Calculated properties

formula & symmetry & system & method & remark & result & experimental value \\
\hline
RuSb2Te & P-1, triclinic & - & r²SCAN & - & volumetric mass density 7.71 g/cm³; ΔE vs. competing phases -39 meV atom⁻¹; cohesive energy 3.72 eV per atom & - \\
Cr3O4 & P-1 & - & r²SCAN+U & - & heat of formation -2.15 eV per atom & Cr3O4 (phase not stated): formation enthalpy -1417.5 kJ/mol (298 K) \\
demicheleite-(Cl) (BiSCl) & Pnma & - & r²SCAN+D4 & - & heat of formation -0.82 eV per atom & formation enthalpy -207.5 kJ/mol (powder, 298 K, decomposition pressure measurements) \\
Au5K3Si2 & P-3m1, trigonal & - & r²SCAN & - & heat of formation -0.38 eV per atom & - \\
CoMoTi & Ima2, orthorhombic & -1.2% biaxial strain in the (100) plane & PET-OMat-S (machine-learned potential) & - & volume per atom 14.0 Å3/atom & - \\
MoW2SiGe5(0 0 1) surface & C2, monoclinic & 13.5 Å film & PBEsol & - & work function Φ 4.43 eV & - \\
Mg2SrAs2 & P-3m1, trigonal & - & PBEsol+D3(BJ) & - & volume per atom 23.8 Å3/atom & - \\
SiF4 (silicon tetrafluoride) & I-43m, cubic & - & r²SCAN & - & volume per atom 15.5 Å3/atom & volume 15.83 Å³/atom (diffraction) \\
Lu2S2BrCl & Pmm2, orthorhombic & - & r²SCAN+D4 & without LO-TO splitting & top zone-centre optical mode 328 cm-1 & - \\
RhMoP & Pnma, orthorhombic & - & r²SCAN & - & K_0 254 GPa & - \\
La2O2Se (lanthanum oxyselenide) & P-3m1, trigonal & -0.5% biaxial strain in the (10-10) plane & PBEsol & - & static dielectric constant κ 16.1 & - \\
TiHfBa2O6 & Fm-3m, cubic & - & HSE06 & - & calculated band gap E_g 4.03 eV & BaHf0.5Ti0.5O3 (alloy, amorphous): optical gap 4.6 eV (film, direct allowed transition fit, spectroscopic ellipsometry) \\
Al3CaBa2Si3 & P-31m, trigonal & - & r²SCAN & - & volume per atom 26.1 Å3/atom & - \\
SnFe3Ba4O12 & Im-3, cubic & - & r²SCAN & - & volume per atom 12.9 Å3/atom & - \\
TmAgTe2 & I41/amd & - & HSE06 & 4f levels left out & calculated smallest direct band-gap energy E_g,dir 1.91 eV & - \\
antifluorite Li2Te & Fm-3m & - & r²SCAN & - & electron effective mass m* 0.35 m_e & - \\
Zn2NH2F3 & Pnma, orthorhombic & - & r²SCAN+rVV10 & - & volumetric mass density 3.71 g/cm³; cohesive energy 3.56 eV per atom & - \\
ThCr2Si2-type Pd2BaAs2 & - & - & r²SCAN+rVV10 & - & magnetization M 0.00 μB/atom & - \\
CaRh2P2 & I4/mmm & - & anisotropic Eliashberg theory in PBEsol & - & T_c (aniso. Eliashberg) 1.8 K & - \\
LaYO3 (lanthanum yttrium oxide) & P3m1, trigonal & +2.4% uniaxial strain along [1-100] & PBE & - & volume per atom 15.3 Å3/atom & - \\
NbTaC2 & P-6m2, hexagonal & - & SevenNet-l3i5 (machine-learned potential) & without LO-TO splitting & top zone-centre optical mode 723 cm-1 & - \\
AlY2Ge2 & P4/mbm, tetragonal & - & PBE & - & magnetization M 0.00 μB/atom & - \\
Fe2BeSi & P4/mmm & - & r²SCAN & - & volumetric mass density 6.25 g/cm³; ΔE vs. competing phases 127 meV atom⁻¹; cohesive energy 4.56 eV per atom; DOS at the Fermi level 0.54 per eV per atom & - \\
Be2MgCl6 & Fdd2, orthorhombic & - & PBE & - & heat of formation -1.58 eV per atom & - \\